Computed values

| Formula | Symmetry | Case | Theory | Result | measured |
|---|---|---|---|---|---|
| sodium magnesium tin sulfide (Na<sub>2</sub>MgSnS<sub>4</sub>) | I-42m, tetragonal | - | DFT (PBEsol) | elastic constant C33 111.9 GPa; elastic constant C44 6.30 GPa; Poisson's ratio (Hill average) 0.333; longitudinal speed of sound in a polycrystal 3.939 km/s; transverse speed of sound in a polycrystal 1.971 km/s; elastic Debye temperature 237.9 K | - |
| TeSO<sub>4</sub> | Cc, monoclinic | - | DFT (r2SCAN) | largest shear thickness coupling k2 47.8 %; largest clamped film e31f 1.75 C/m²; largest harvesting figure 11.6 GPa | - |
| lithium lead neptunium telluride (LiPb<sub>2</sub>NpTe<sub>4</sub>) | P2/m, monoclinic | - | r2SCAN+rVV10 | nearest neighbours (Li–Te) 3.08 Å; nearest neighbours (Np–Te) 3.12 Å; nearest neighbours (Pb–Te) 3.22 Å | - |
| intermetallic FeCoNi | P3m1, trigonal | lattice parameters set to RuCoNi values | DFT (LDA) | magnetic moment 1.58 μB/atom | unstrained Fe0.3333Co0.3333Ni0.3333 (alloy, Fm-3m): saturation moment per atom 1.7 μB (5 K, SQUID magnetometry) |
| intermetallic TaW | Imma, orthorhombic | - | DFT (r2SCAN) | elastic constant (C11) 395 GPa; elastic constant (C12) 202 GPa; elastic constant (C13) 173 GPa; elastic constant (C22) 381 GPa; elastic constant (C23) 200 GPa; elastic constant (C33) 370 GPa | - |
| barium hexagallate (BaGa<sub>12</sub>O<sub>19</sub>) | P6<sub>3</sub>mc, hexagonal | for T = 300 K | DFT (r2SCAN) | frequency below which heat is carried in 100 nm grains (50%) 93 cm-1; frequency below which heat is carried in 100 nm grains (90%) 230 cm-1 | - |
| MgZnSe2 | Cm | Al on Mg's site, site 2a at 0.25 0 0.74 | DD-RSH-CAM | transition level above valence band (+1/0) 3.74 eV; transition level below conduction band (+1/0) 0.04 eV | - |
| intermetallic Ti<sub>12</sub>CoIn<sub>3</sub> | P4/mmm, tetragonal | - | DFT (r2SCAN) | mean Bader basin volume (Ti) 15.0 Å³; mean Bader basin volume (Co) 21.5 Å³; mean Bader basin volume (In) 28.4 Å³ | - |
| copper zinc phosphide (Cu<sub>4</sub>ZnP<sub>10</sub>) | R3m, rhombohedral | - | DFT (r2SCAN) | density 3.72 g/cm³; energy above competing phases 55 meV/atom; cohesive energy 3.55 eV/atom | - |
| BaSrMgAsP | Cmc21 | at 600 K | r2SCAN+rVV10 | cubic forces at classical thermal displacements percent of harmonic 25; four phonon percent of heat carrying phonons scattering 8; tunnelling percent of conductivity 9 | - |
| A15 W<sub>3</sub>Si | Pm-3n, cubic | - | hybrid DFT (HSE06) | formation energy -0.04 eV/atom | - |
| BABF (BaAl(BO<sub>3</sub>)F<sub>2</sub>) | P-62c, hexagonal | N<sub>O</sub> center | hybrid DFT (HSE06) | transition level above valence band (+3/+2) 0.94 eV; transition level below conduction band (+3/+2) 7.36 eV; transition level above valence band (0/-1) 3.42 eV; transition level below conduction band (0/-1) 4.88 eV | - |